DFT results

PbN3Br (P2_1/m) by hybrid DFT (HSE06) -> calculated smallest direct gap 3.913 eV, median energy of the optical transitions 6.351 eV
C10H6O6 (C2/c), at 3 GPa by vdW-DF -> calculated smallest direct gap 2.352 eV
CdI2-type tin diselenide, +1% uniaxial strain along [0001] by HSE06+D3(BJ) -> calculated smallest direct gap 1.875 eV [experiment: unstrained SnSe2 (CdI2 type, P-3m1): smallest direct gap = 1.97 eV (single crystal, 77 K, allowed direct transitions, optical absorption edge)]
Ga2Al3AsSb4 (Cm) by hybrid DFT (HSE06) -> calculated smallest direct gap 1.152 eV
tin monosulfide (SnS) (Cmc2_1), at 1 GPa by hybrid DFT (HSE06) -> calculated smallest direct gap 1.397 eV [experiment: SnS (alpha-SnS, orthorhombic Pnma) at ambient pressure: smallest direct gap = 1.3 eV (single crystal, 300 K, spectroscopic ellipsometry)]
Cs2Al2As2S (C2/m), at 2 GPa by rMS-RPBEl -> calculated smallest direct gap 2.089 eV
hafnium silicate (HfSiO4) (I4_1/amd), -3% uniaxial strain along [110], other dimensions held by DFT (r2SCAN) -> calculated smallest direct gap 6.574 eV
RbCdBiF6 (P312), on the lattice of RbHgBiF6 by hybrid DFT (HSE06) -> calculated smallest direct gap 6.041 eV